DFT results

Formula  Symmetry  Case  observed  Functional  Remark  Result
AlB2P3  P3m1  on the lattice of AlB2As3  -  rMS-RPBEl  -  theoretical band gap 1.12 eV
Ti-Bi compound TiBi  Pm-3m  -  -  OFR2  -  theoretical band gap 0.00 eV
TaO2F (tantalum dioxyfluoride)  Imma  holes  -  r2SCAN + SOC  -  Seebeck coefficient at 900 K (doping 1e+18 per cm³) 804 μV/K; Seebeck coefficient at 900 K (doping 1e+19 per cm³) 606 μV/K; Seebeck coefficient at 900 K (doping 1e+20 per cm³) 407 μV/K; Seebeck coefficient at 900 K (doping 1e+21 per cm³) 212 μV/K
lanthanum ruthenium silicide LaRu2Si  Cmcm  at 8 GPa  -  PBEsol  -  volume 17.6 Å³ per atom
SnTeS4  C2/m  sheet, 3 layers  -  r2SCAN+D3(BJ)  -  surface electron affinity 5.15 eV
lutetium scandium indium nitride Lu2Sc3In2N7  R3m  -  -  r2SCAN+D3(BJ)+SOC  -  hole mass (harmonic mean over directions) 0.441 m_e
Si0.4375Ge0.5625/Si0.75Ge0.25 interface, pseudomorphic on Si0.75Ge0.25(001)  -  -  -  HSE06 + SOC  -  electron barrier from the first layer into the second -0.153 eV; hole barrier from the first layer into the second 0.319 eV; theoretical first layer's gap 0.854 eV; theoretical second layer's gap 1.020 eV
ordered In0.25Al0.75As  P3m1  -  -  r2SCAN  -  lowest optical phonon at the zone centre (negative if imaginary) 46.27 cm⁻¹
Ca(VO)2(PO4)2  Fdd2  at 300 K  -  r2SCAN+U  -  lattice thermal conductivity within one 100 nm grain (a) 2.5 W/(m K); lattice thermal conductivity within one 100 nm grain (b) 2.3 W/(m K); lattice thermal conductivity within one 100 nm grain (c) 3.5 W/(m K)
Sr-Au-Be compound SrAu3Be  P4/nmm  -  -  r2SCAN  -  electrons per atom (filled shells, Au 5d) 9.7; band centre from the Fermi level (filled shells, Au 5d) -4.67 eV
Cs3Sr(BO3)2  P-3m1  -  -  HSE06  -  theoretical gap of one spin 5.16 eV
SnPb5Si4Ge2  Cm  -  -  PBEsol  -  formation energy 0.31 eV per atom
C6H6CoNO3P  P-1  -  -  r2SCAN+rVV10 shifted to the HSE06 gap  -  refractive index at 589 nm (at 36° from c) 1.58; refractive index at 589 nm (at 48° from a) 1.79; refractive index at 589 nm (at 33° from b) 1.90
Na2Tl5Ag3Mg2Hg2S14  C222  neutral Va(Ag)  -  r2SCAN  -  change of the net moment by a vacancy 0.00 μB
iron gallium fluoride FeGa2F9  P-3m1  -  -  HSEsol  -  net magnetic moment 0.00 μB per atom
RbSn2B7N7(PF6)F4  Pc  -  -  HSE06  -  theoretical least direct gap 4.47 eV; density 2.39 g/cm³
Ti2CH  R-3m  -  -  r2SCAN  -  shear modulus 62 GPa; Young's modulus 165 GPa
cesium lithium chloride Cs2LiCl3  C2/c  -  -  r2SCAN+rVV10  -  field gradient Vzz (Li) 0.058 ×10²¹ V/m²; field gradient's asymmetry (Li) 0.24; quadrupole coupling size (Li) 0.056 MHz; highest NQR line (Li) 0.029 MHz
Ag3AsS4 (silver thioarsenate)  Pmn2_1  -  volume = 22.33 Å³/atom (diffraction)  r2SCAN  -  volume 22.6 Å³ per atom
C10H17N3O5  P-1  -  -  r2SCAN+rVV10 shifted to the HSE06 gap  -  onset of direct absorption at 1 per μm 4.67 eV; theoretical onset above band gap 0.03 eV; onset of direct absorption at 10 per μm 4.85 eV; direct absorption at 589 nm 0.00 per μm; efficiency of an ideal solar cell 0.5 μm thick by direct absorption 0.0 %
magnesium lead sulfide MgPb3S4  R-3m  (11-20) surface, 4.0 Å film  -  PBEsol  -  surface ionization energy 5.16 eV
BiMnO3 (bismuth manganite)  Pc  -  BiMnO3 (perovskite): density = 8.43 g/cm³ (from unit-cell volume)  r2SCAN+U  -  density 8.37 g/cm³; energy above competing phases 30 meV/atom; states at Fermi level 0.06 per eV per atom
Li2Co(CO3)2  P21/c  -  -  r2SCAN+U  -  Neel temperature 7.8 K; mean field temperature 13 K; Curie Weiss temperature -11 K; magnon bandwidth 2.3 meV; fastest magnon speed 1.2 km/s; slowest magnon speed 0.39 km/s
2D heterostructure WS2/Mo0.25W0.75Se2  -  -  -  r2SCAN+rVV10  -  binding energy 17.7 meV/Å²; spacing 3.49 Å; interface dipole 0.0244 eV
Cm(IO3)3  P2_1/c  -  -  r2SCAN  -  distance to the next valence band of its spin 0.00 eV
CsTeF5 (cesium pentafluorotellurate(IV))  Pnma  -  -  r2SCAN  -  static dielectric constant 6.0
Sr2Y2Sn2S  I4/mmm  -  -  r2SCAN  -  nearest neighbours (Y–S) 2.58 Å; nearest neighbours (Sr–S) 3.04 Å; nearest neighbours (Y–Sn) 3.34 Å
ZrRu(110) (Pm-3m) deposited on Co2MnSi(110) (Fm-3m)  -  -  -  r2SCAN+rVV10  -  work of separation 4.17 J/m²; shortest distance across 2.58 Å; contact potential -0.466 eV
C14H10ClN3S2  P2_1  -  -  r2SCAN+rVV10  -  electron mass (along a) 2.2 m_e
indium aluminum oxide InAlO3  P6_3/mmc  at 300 K  -  r2SCAN  -  lattice thermal conductivity 29 W/(m K); isotopically pure lattice thermal conductivity 29 W/(m K); lattice thermal conductivity in 100 nm grains 15 W/(m K); lattice thermal diffusivity 10 mm²/s; isochoric heat capacity 2.75 MJ/(m³ K); heat capacity weighted anharmonic linewidth percent of frequency 1.0
zinc vanadium nitride Zn2VN3  Cmc2_1  Va(Zn), in equilibrium with the phases into which the crystal would decompose  -  r2SCAN with HSE06 band edges  further charges may be stable  formation energy with Fermi level in mid gap 3.94 eV
Zn2Ge2AsP3(100) slab  C2  -  -  r2SCAN  -  surface energy 0.91 J/m²